{"compound": "chalcopyrite AgAlSe2", "system": "(001) biaxial strain, ε = +0.5%", "method": "HSE06 hybrid DFT", "computed band gap [eV]": 2.32, "expt.": "unstrained AgAlSe2 (I-42d): band gap = 2.55 eV"}